Q: What does DFT (r2SCAN) give for the (110) surface of thoreaulite (SnTa2O6) (terminated by half a plane of O, with Ta, 2 O, Sn, O, O and O beneath, from the bulk band edges)?
A: The surface EA is 3.35 eV.

Q: What does DFT (r2SCAN) give for double perovskite Sr2LuRuO6?
A: The mean atomic volume is 13.3 Å3/atom.
Experiment gives Sr2LuRuO6 (P21/c) a volume of 13.36 Å³/atom (diffraction).

Q: What does r²SCAN+rVV10 shifted to the HSE06 gap give for C7H6AuCl3N2 in Cc?
A: The n∞ is 1.97, the optical permittivity ε_opt is 3.87, the refractive index n (λ = 589 nm) is 2.11, the double refraction at long wavelengths is 0.271, the optical anisotropy Δn (589 nm) is 0.368 and the Abbe number (νd) is 5.9.

Task: estimate the r²SCAN with HSE06 band edges result for the N_S defect in La2SnS5 in Pbam (4g (0.19, 0.07, 0), in the defect's most favourable growth limit).
Answer: formation energy (charge +1, Fermi level at VBM) 2.19 eV, formation energy (charge 0, Fermi level at VBM) 2.78 eV and formation energy (charge -1, Fermi level at VBM) 3.85 eV

Task: estimate the HSEsol result for layered perovskite Ca3Ti2O7.
Answer: mean atomic volume 11.6 Å3/atom

Q: What does HSE06+SOC give for the Ge/GaAs1−xPx (x = 0.1875) interface on a (110) GaP0.5625Sb0.4375 substrate?
A: The VBO (Ge − GaAs0.8125P0.1875) is 0.635 eV, the calculated band gap Eg of Ge is 0.452 eV and the calculated band gap Eg of GaAs0.8125P0.1875 is 1.153 eV.

Q: What does DFT (r2SCAN) give for Zn3TeS2 in I212121?
A: The frequency of the lowest Γ-point optical mode (negative values denote imaginary frequencies) is 52.13 cm⁻¹, the average high-frequency dielectric constant is 8.376 and the directionally averaged long-wavelength refractive index is 2.894.

Q: What does hybrid DFT (HSE06) give for Ba2ZnTeO6 in R-3m?
A: The calculated direct gap Eg^dir is 3.89 eV and the calculated Eg (with SOC) is 3.85 eV.
Experiment gives it a band gap of 3.52 eV (12-layer polytype, powder, UV-visible absorption).

Task: estimate the DFT (r2SCAN) result for KMo3Te3 in P63/m.
Answer: shear modulus of elasticity 19 GPa and Young's modulus (Y) 46 GPa

Q: What does DFT (r2SCAN) give for TiVSnC in P-3m1?
A: The mean Bader charge on titanium atoms is 1.49 e, the mean Bader charge on vanadium atoms is 1.23 e, the mean Bader charge on tin atoms is -0.75 e and the mean Bader charge on carbon atoms is -1.97 e.

Task: estimate the DFT (r2SCAN) result for Sc5Mg2Pd2Pt in P4/mbm.
Answer: width of the photon-energy range with hyperbolic dispersion 0.00 eV and average interband contribution to Im(ε) in the 800–2500 nm range 40

Task: estimate the r²SCAN+rVV10 result for AgInSnSe4 in Imma.
Answer: energy above the ground-state hull 0.0 meV/atom, atomization energy per atom 3.35 eV per atom, crystal density 6.06 g/cm^3 and energy of formation including the spin-orbit interaction -0.472 eV per atom

Q: What does DFT (r2SCAN) give for Al2O3 covered by crystalline Rh3Pt, with 2 O/nm² at the interface (remark: a learned potential made the glass; this method failed its lab check)?
A: The metal gate effective work function is 5.641 eV.

Task: estimate the hybrid DFT (HSE06) result for baddeleyite-type TiO2 in P21/c (+3% biaxial strain in the (001) plane) (remark: doubtful: it relaxed to a cell whose proportions differ from the given one's by over 8%).
Answer: mean atomic volume 10.6 Å3/atom
Experimentally, unstrained TiO2 (P21/c) has a volume of 8.68 Å³/atom (diffraction).

Task: estimate the DFT (r2SCAN) result for CoGaGe in P21/m.
Answer: mean atomic volume 14.5 Å3/atom

Task: estimate the r²SCAN+rVV10 with HSE06 band edges result for the Sb_Te defect in wurtzite magnesium telluride (growth conditions giving the lowest defect formation energy).
Answer: formation energy (charge +3, Fermi level at VBM) 0.30 eV, formation energy (charge +2, Fermi level at VBM) 0.49 eV, formation energy (charge +1, Fermi level at VBM) 0.74 eV, formation energy (charge 0, Fermi level at VBM) 1.32 eV and formation energy (charge -1, Fermi level at VBM) 2.49 eV

Q: What does r²SCAN+SOC give for Co2RuIr2 in P-3m1?
A: The MAE per unit volume is 1.50 MJ/m³ and the magnetic anisotropy energy (MAE) is 0.30 meV per magnetic atom.

Q: What does r²SCAN+rVV10 give for Sc4Te5S in C2/m?
A: The calculated Eg (with SOC) is 0.00 eV.

Q: What does r²SCAN+U give for Cu5MnGa6O13 in P-6m2?
A: The crystal density is 6.04 g/cm^3, the E_compound − E_competing phases is 62 meV/atom and the DOS at EF is 0.01 per eV per atom.

Task: estimate the DFT (r2SCAN) result for Sr3LaIn2 in Pmc21.
Answer: number of 5p electrons per indium atom in filled states 3.2 and band center ε_5p − EF of occupied In states -0.85 eV

Task: estimate the DFT (r2SCAN) result for Na2Ba2UO2S4 in P-1.
Answer: Na RMS displacement per axis at 298 K 0.165 Å, Ba RMS displacement per axis at 298 K 0.106 Å, U RMS displacement per axis at 298 K 0.083 Å, O RMS displacement per axis at 298 K 0.109 Å and S RMS displacement per axis at 298 K 0.119 Å

Task: estimate the r²SCAN+rVV10 result for WMo3Te4S4 in P-6m2.
Answer: average vibrational frequency of the tungsten atoms 155 cm⁻¹, average vibrational frequency of the molybdenum atoms 215 cm⁻¹, average vibrational frequency of the tellurium atoms 145 cm⁻¹ and average vibrational frequency of the sulfur atoms 303 cm⁻¹

Q: What does hybrid DFT (HSE06) give for Pb2ScInBr8 in P2/m?
A: The calculated direct gap Eg^dir is 2.31 eV, the calculated Eg (with SOC) is 1.87 eV and the calculated minimum direct band gap with spin-orbit coupling is 2.08 eV.

Task: estimate the DFT-PBEsol result for Cd2Si2As3N in C2.
Answer: mixing enthalpy with respect to I-42d CdSiAs2 and I-42d CdSiN2 94.78 meV/atom

Q: What does DFT (r2SCAN) give for Y3Ag3Zn8 in Immm?
A: The bare plasma frequency ωpl is 3.81 eV, the Fermi velocity vF (rms) is 4.52 ×10⁵ m/s, the figure of merit ρ0λ is 17.3 ×10⁻¹⁶ Ω m², the min. plasma freq. is 3.08 eV, the largest intraband plasma frequency is 4.62 eV and the ρλ product along the best axis is 12.2 ×10⁻¹⁶ Ω m².

Task: estimate the MS-PBEl result for BaZnIn in P-6m2 (remark: doubtful: it includes the strain energy of another functional's geometry).
Answer: formation enthalpy -0.33 eV per atom

Task: estimate the DFT (r2SCAN) result for BiGeSbO6 in P312 (absolute temperature 600 K).
Answer: κL ∥ a (within one 100 nm grain) 3.1 W m-1 K-1, single-grain lattice thermal conductivity κl (b axis, 100 nm grain) 3.1 W m-1 K-1 and c-axis lattice thermal conductivity of a single 100 nm grain 2.2 W m-1 K-1

Q: What does SevenNet-0 (machine-learned potential) give for BaNiO2 in P3121?
A: The frequency of the lowest Γ-point optical mode (negative values denote imaginary frequencies) is 78.74 cm⁻¹.

Q: What does r²SCAN+rVV10 give for HfTiS2Se2 in P3m1 (remark: without LO-TO splitting)?
A: The ω_max(Γ) is 340 cm⁻¹.

Q: What does r²SCAN+rVV10 give for SrCaCe2As4 in P2/m?
A: The centroid of the occupied As 4p PDOS (E_VBM = 0) is -1.23 eV.

Q: What does DFT (r2SCAN) give for Ba3Au3In8 in Immm?
A: The number of 5p electrons per barium atom in filled states is 6.0, the band center ε_5p − EF of occupied Ba states is -13.99 eV, the number of 5d electrons per gold atom in filled states is 9.7, the band center ε_5d − EF of occupied Au states is -4.81 eV, the number of 5s electrons per indium atom in filled states is 1.3 and the band center ε_5s − EF of occupied In states is -5.60 eV.

Q: What does HSE06+SOC give for holes in Ca3(BH4)3(BO3) in Cmc21?
A: The thermopower at room temperature for a doping level of 1e+18 cm⁻³ is 637 μV/K, the thermopower at room temperature for a doping level of 1e+19 cm⁻³ is 439 μV/K, the thermopower at room temperature for a doping level of 1e+20 cm⁻³ is 246 μV/K and the thermopower at room temperature for a doping level of 1e+21 cm⁻³ is 83 μV/K.